PBEsol gives ordered Zr0.5Ti0.5ZnSi2 [#99] a c33 of 203.5 GPa, a c44 of 90.07 GPa, a Voigt-Reuss-Hill Poisson ratio ν_VRH of 0.222, a vL (polycrystal) of 6.737 km/s, a transverse sound velocity vt of the polycrystalline aggregate of 4.027 km/s and an elastic Debye temperature θD of 541.5 K.
r2SCAN+SOC gives holes in ZnGe2F6 [C2/c] a thermopower at 900 K for a doping level of 1e+18 cm⁻³ of 721 μV K⁻¹, a thermopower at 900 K for a doping level of 1e+19 cm⁻³ of 523 μV K⁻¹, a thermopower at 900 K for a doping level of 1e+20 cm⁻³ of 326 μV K⁻¹ and a thermopower at 900 K for a doping level of 1e+21 cm⁻³ of 142 μV K⁻¹.
r2SCAN+rVV10 predicts that a sheet of CoTeS [#156] (4 layers) has a cleaving energy of 0.6 J/m2.
r2SCAN gives TaW2Ti4Cr2 [#12] a N(E) within ~0.2 eV of EF of 1.185 states/eV per atom.
HSE06+SOC predicts that holes in Bi2Sn3Se6 [#166] has a thermopower at 600 K for a doping level of 1e+18 cm⁻³ of 125 μV K⁻¹, a thermopower at 600 K for a doping level of 1e+19 cm⁻³ of 165 μV K⁻¹, a thermopower at 600 K for a doping level of 1e+20 cm⁻³ of 207 μV K⁻¹ and a thermopower at 600 K for a doping level of 1e+21 cm⁻³ of 64 μV K⁻¹.
r2SCAN+rVV10 gives Hg2Ge2Sb3P [C2] a magnetic moment of 0.0 μ_B/atom.
rVV10 predicts that C8H14O4 [#1] (+1% biaxial strain in the (010) plane) has a cell volume per atom of 8 Å³ per atom. Experiment gives unstrained C8H14O4 (P1) a volume of 8.53 Å³/atom (296 K, diffraction).
r2SCAN gives LiCuO [#139] a r2SCAN Boltzmann-transport lattice thermal conductivity κl along the best-conducting direction at 300 K of 8.45 W/(m·K).
r2SCAN+rVV10 predicts that Sr3LaP3 [#198] has an average net Bader charge per Sr atom of 1.39 e, an average net Bader charge per La atom of 1.61 e and an average net Bader charge per P atom of -1.92 e.
HSE06 gives the Mg_i defect in Bi6MgO8(SO4)2 [#5] (remark: further charges may be stable) a (+2/0) level relative to the valence band maximum of 2.96 eV and a (+2/0) level's depth below the conduction band minimum of 1.34 eV.
r2SCAN predicts that La2Pd4Ga5 [#69] has a Pd–Ga nearest-neighbor distance of 2.52 Å and a La–Pd nearest-neighbor distance of 3.13 Å.
PET-OMAD-S (machine-learned potential) predicts that MoHfTaC3 [Imm2] has a ΔHf of -0.6 eV atom⁻¹.
r2SCAN+rVV10 with HSE06 band edges gives the N_Te defect in HgBeTe2 [#122] a (0/-1) level relative to the valence band maximum of 0.02 eV and a (0/-1) level's depth below the conduction band minimum of 1.88 eV.
MACE-MPA-0 (machine-learned potential) predicts that HfCo2NiSi5 [P3m1] has a Voigt–Reuss–Hill shear modulus of 58.45 GPa, an E_Hill of 157.2 GPa, a c11 of 245.9 GPa, a c12 of 114.5 GPa, a c13 of 132.7 GPa and a c33 of 275.3 GPa.
r2SCAN+rVV10 gives cubic La(111)/monoclinic ZrO2(110) a minimum atom–atom distance between film and substrate of 2.43 Å and an interface dipole (ID) of 1.15 eV.
r2SCAN gives Na2Pd3S4 [#70] an electron DOS effective mass of 1.2 m_0, a conduction band effective density of states Nc at 300 K of 3.5e+19 cm⁻³, an energy difference between the first and second conduction bands of 0.26 eV, a hole effective mass mh* of 2.2 m_0, a hole density-of-states effective mass of 3.1 m_0 and an effective density of states at the valence band edge at 300 K of 1.4e+20 cm⁻³.
r2SCAN+SOC predicts that Pd12Pt3Cu [#123] has a spin-only saturation magnetization μ₀M_s of 0.24 T.
r2SCAN+rVV10 shifted to the HSE06 gap gives Ba4H4ICl3 [#99] a refractive index extrapolated to infinite wavelength of 1.89, an electronic contribution to the dielectric constant of 3.56, a refractive index n (λ = 589 nm) of 1.93, an optical birefringence (λ → ∞) of 0.009, a 589 nm birefringence of 0.008 and a Vd of 29.
r2SCAN predicts that ScHf3Fe8 [#160] has a D(EF) of 0.50 per eV per atom.
r2SCAN predicts that amorphous Zn80Sn20 oxide (remark: a learned potential made the glass) has a DC dielectric constant of 13.8.
r2SCAN predicts that DyNiBi [F-43m] has a 11 component of the elastic stiffness tensor in Voigt notation of 187 GPa, a 12 component of the elastic stiffness tensor in Voigt notation of 41.8 GPa and a 44 component of the elastic stiffness tensor in Voigt notation of 47.3 GPa.
r2SCAN gives Tl2PbCu(NO2)6 [#69] a F_vib(50 K) of 79 meV atom⁻¹, a F_vib(100 K) of 75 meV atom⁻¹, a F_vib(200 K) of 57 meV atom⁻¹, a F_vib(298 K) of 31 meV atom⁻¹, a F_vib(600 K) of -82 meV atom⁻¹ and a F_vib(1000 K) of -283 meV atom⁻¹.
r2SCAN predicts that K5AmO6 [C2/m] has a local magnetic moment on Am of 2.45 μ_B.
r2SCAN predicts that the Pd_La^{0} defect in La2Pd6B [#164] (27-atom cell) has a N(E) within ~0.4 eV of EF of 0.311 states/eV per atom.